Simulation summary

[DFT-PBEsol] Y2HfB6 (R-3m): cell volume per atom = 11.1 Å³/atom
[MACE-MPA-0 (machine-learned potential)] MoSi2-type TaNi2: cell volume per atom = 13.4 Å³/atom [lab value: volume = 13.11 Å³/atom (diffraction)]
[DFT (r2SCAN)] Nb3MoN4 (P-6m2): cell volume per atom = 10.5 Å³/atom
[r2SCAN+rVV10] BaLuCuS3 (Cmcm): cell volume per atom = 22.0 Å³/atom
[DFT-PBEsol] TaS (tantalum monosulfide) (P-6m2): cell volume per atom = 15.0 Å³/atom
[DFT (r2SCAN)] Na3SbS4 (sodium thioantimonate) (R3c): cell volume per atom = 23.2 Å³/atom [lab value: Na3SbS4 (P-421c): volume = 23.39 Å³/atom (diffraction)]
[r2SCANh] ZnHfTeO6 (P312): cell volume per atom = 11.3 Å³/atom
[MACE-MPA-0 (machine-learned potential)] PbSc2B2O7 (R32): cell volume per atom = 17.2 Å³/atom
[SevenNet-l3i5 (machine-learned potential)] 2H-silicon carbide, +3% biaxial strain in the (0001) plane: cell volume per atom = 11.0 Å³/atom [lab value: unstrained SiC (P63mc): volume = 10.34 Å³/atom (diffraction)]
[PET-OMat-S (machine-learned potential)] ordered Li2Se0.5S0.5 (R-3m), 2 + 2 superlattice: cell volume per atom = 16.7 Å³/atom
[PET-OMAD-S (machine-learned potential)] body-centered cubic potassium metal: cell volume per atom = 70.5 Å³/atom [lab value: volume = 72.23 Å³/atom (78 K, diffraction)]
[PET-OMAD-S (machine-learned potential)] SnZrSe4 (I-4): cell volume per atom = 30.3 Å³/atom
[PET-OMAD-S (machine-learned potential)] PtAg (I41/amd): cell volume per atom = 15.7 Å³/atom
[DFT-PBEsol] Ni2TiAl (Fm-3m): cell volume per atom = 12.4 Å³/atom
[r2SCAN+U] Rb3Mn3O2F8 (Amm2): cell volume per atom = 14.6 Å³/atom
[DFT (r2SCAN)] La4GeC4 (I-42d): cell volume per atom = 20.3 Å³/atom
[DFT-PBE] Ta5C4 (I4/m): cell volume per atom = 12.2 Å³/atom
[DFT (LDA)] Ti (Fm-3m): cell volume per atom = 16.0 Å³/atom [lab value: Ti (P63/mmc): volume = 17.66 Å³/atom (diffraction)]
[HSE06+D3] WTe2 (tungsten telluride) (R3m): cell volume per atom = 23.2 Å³/atom
[DFT-PBE] NbP (niobium phosphide) (P-6m2): cell volume per atom = 16.0 Å³/atom
[DFT (r2SCAN)] RaAuSi (P-6m2): cell volume per atom = 28.7 Å³/atom
[DFT (r2SCAN)] LiAlO2 (lithium aluminum oxide) (P3m1): cell volume per atom = 8.2 Å³/atom [lab value: LiAlO2 (P41212): volume = 10.43 Å³/atom (345 K, diffraction)]
[DFT (r2SCAN)] CaBeSi (P63/mmc): cell volume per atom = 19.0 Å³/atom
[DFT (r2SCAN)] BiCd4O(BO3)3 (Cm): cell volume per atom = 12.2 Å³/atom [lab value: volume = 12.21 Å³/atom (293 K, diffraction)]